Simulation summary

| Formula | Symmetry | System | Theory | Remark | Result | measured |
|---|---|---|---|---|---|---|
| Rb2NaUCl8 | P2/m | - | r²SCAN+U | - | magnitude of ms(U) with SOC 1.02 Bohr magnetons; total spin moment M_spin with spin–orbit coupling (SOC) 0.93 μB per formula unit | - |
| HgPuO4 | P21/c | - | r²SCAN | - | me* 3.20 m0 | - |
| Zn5Se4S | R3m | - | HSE06 with spin-orbit coupling where it matters, at 300 K | - | n-type DOS effective mass md* at the HSE06 level 0.15 m0 | - |
| Fm-3m ThN(100) on Fm-3m ScB12(110), fit 3 | - | - | r²SCAN+rVV10 | - | work of interfacial separation 3.13 J/m²; minimum distance across the interface d_min 2.60 Å; contact potential difference Φ(ThN) − Φ(ScB12) -2.78 eV | - |
| Cu6TaVTe8 | P-4m2 | - | HSE06 | - | theoretical widest DOS gap near the Fermi level EF 1.430 eV; theoretical highest occupied to lowest unoccupied eigenvalue gap 1.430 eV | - |
| Hf4Ru5Sn | P4/mmm | - | r²SCAN | - | ε″ (interband, 0.5 eV) 25; ε″ (interband, 0.75 eV) 31; ε″ (interband, 1 eV) 28; ε″ (interband, 1.25 eV) 24; ε″ (interband, 1.5 eV) 24; ε″ (interband, 2 eV) 20 | - |
| Ba2NbO(PO4)2F | P21 | - | r²SCAN | signs depend on the cell's orientation | linear electro-optic coefficient r22 -1.51 pm/V; linear electro-optic coefficient r12 0.91 pm/V; linear electro-optic coefficient r43 -0.80 pm/V; linear electro-optic coefficient r32 -0.32 pm/V; linear electro-optic coefficient r61 0.29 pm/V; linear electro-optic coefficient r63 -0.20 pm/V | - |
| FePd3(11-20) | R-3m | 6.8 Å thick | LDA | doubtful: it includes the strain energy of another functional's geometry | surface energy γ 2.3 J/m² | - |
| ZnBe2S3 | Fdd2 | 600 K | r²SCAN | - | median phonon MFP for thermal transport 120 nm; median velocity of the phonons responsible for heat conduction 3.7 km s⁻¹; median lifetime of heat-carrying phonons 26 ps | - |
| Ca6Co(CN2)2N3 | P21212 | at 600 K | r²SCAN | - | v_median of heat carriers along the axis of smallest κ 2.1 km s⁻¹ | - |
| AgSiTe2 | P21/c | - | r²SCAN+rVV10 | - | volume 30 A^3/atom | - |
| Zr5Pb3O | P63/mcm | - | r²SCAN | - | single-crystal elastic constant C11 198 GPa; single-crystal elastic constant C12 99.9 GPa; single-crystal elastic constant C13 66.2 GPa; single-crystal elastic constant C33 211 GPa; single-crystal elastic constant C44 38.5 GPa | - |
| La2Au3Zn4Ge | P-4m2 | - | r²SCAN | - | density of states at the Fermi level with spin-orbit coupling 0.60 per eV per atom | - |
| NiGa | P213 | (100) surface, no spin | PBEsol | - | surface energy γ 1.6 J/m² | - |
| Au(001)/Ni2B(101) interface | - | - | r²SCAN+rVV10 | - | work of separation (WoS) 3.03 J/m²; effective work of adhesion min(W_sep, 2γ_metal) 2.79 J/m²; equilibrium contact angle 0 degrees; interface distance d_int 1.85 Å | - |
| SrBe2N2 | I4/mcm | - | r²SCAN | - | volume 12 A^3/atom | volume = 11.93 Å³/atom (diffraction) |
| Zn2SnGeN4 | I-4 | - | WC | - | enthalpy of formation -0.2 eV/atom | - |
| CaHf2N2 | R-3m | - | r²SCAN | - | volume 15 A^3/atom | - |
| Hf6C5N(131) | C2/m | outermost layer Hf6C5N, subsurface Hf6C5N | r²SCAN | - | surface relaxation Δz of the outer Hf atoms (relative to the slab center, outward positive) -0.10 Å; surface relaxation Δz of the outer C atoms (relative to the slab center, outward positive) -0.01 Å; surface relaxation Δz of the outer N atoms (relative to the slab center, outward positive) -0.05 Å | - |
| NbFeSb | F-43m | - | HSEsol | - | aggregate shear modulus 98.1 GPa; polycrystalline elastic modulus E 254 GPa; polycrystalline Poisson's ratio ν 0.293; elastic stiffness constant C11 390 GPa; elastic stiffness constant C12 111 GPa; elastic stiffness constant C13 111 GPa | - |
| Zn2InGaO5 | P63/mmc | 300 K | r²SCAN | - | κL along a 27 W/mK; κL along b 27 W/mK; lattice part of the thermal conductivity along c 15 W/mK | - |
| C5H6AgClN2O4 | P-1 | - | r²SCAN+rVV10 | - | highest lattice vibrational frequency 3513 cm^-1; highest LO phonon frequency at Γ 3513 cm^-1; phonon band centre 973 cm^-1; θD (from mean phonon frequency) 1867 K; largest phonon band gap 1513 cm^-1; vibrational zero-point energy 181.0 meV per atom | - |
| β-Sr2SiO4 | P21/c | - | Boltzmann equation in r²SCAN | - | off-diagonal fraction κOD/κL at 300 K (BTE, r2SCAN) 23.00 %; max-to-min anisotropy ratio of the phonon thermal conductivity at 300 K from r²SCAN BTE calculations 1.56; 300 K lattice thermal conductivity (LTC) in the lowest-κ direction from r2SCAN Boltzmann transport calculations 1.51 W/mK; average relative linewidth ⟨Γ/ω⟩ at 300 K from the r2SCAN phonon Boltzmann equation 3.30 %; average lattice thermal conductivity at 300 K from the Boltzmann transport equation with r2SCAN 1.84 W/mK; average lattice thermal conductivity at 300 K for a grain size of 20 nm (r2SCAN) 1.22 W/mK | - |
| Sr2Y2Sn2S | I4/mmm | - | r²SCAN | - | (ρλ)_max (worst transport axis) 124 ×10⁻¹⁶ Ω m² | - |
| eta-AuSn4 | Ccce | biaxially strained by +0.8% in the (010) plane | HISS+SOC | - | volume 25 A^3/atom | unstrained AuSn4 (Aea2): volume = 24.84 Å³/atom (diffraction) |
| LuCl3 | C2/m | - | HSE06 | - | theoretical Eg 6.2 eV | - |
| Fe4Rh3Pd(110) | P4/mmm | - | r²SCAN | - | work function 4.7 eV | - |
| Ba2Ir3ZnSn4 | P-4m2 | - | r²SCAN | - | Sn 5s PDOS per atom integrated over occupied states 1.5; mean energy of the filled tin 5s states measured from the Fermi level -7.65 eV; Sn 5p PDOS per atom integrated over occupied states 3.0; mean energy of the filled tin 5p states measured from the Fermi level -3.03 eV | - |
| CsBeAs | P63/mmc | - | PBEsol | - | mh* (harmonic average over directions) 0.328 m0; polycrystalline shear modulus in the Voigt-Reuss-Hill approximation 29.34 GPa; modulus of elasticity (Hill average) 70.52 GPa; total energy with respect to the C2/m structure 98.42 meV per atom; Poisson's ratio νH in the Hill approximation 0.202 | - |
| Pd6AuPt | P4/mmm | - | HSE06 | - | lowest ω_opt(Γ) (< 0 if imaginary) 86.55 cm^-1 | - |
| Ba2CuO2F | R-3m | - | r²SCAN | - | enthalpy of formation -2.6 eV/atom | - |
| olivine Tm2ZnS4 | - | 600 K | r²SCAN | - | phonon thermal conductivity in the a direction inside one 100 nm grain 1.1 W/mK; lattice contribution to the thermal conductivity along b within one grain of size 100 nm 1.5 W/mK; single-grain lattice thermal conductivity κl (c axis, 100 nm grain) 1.4 W/mK | - |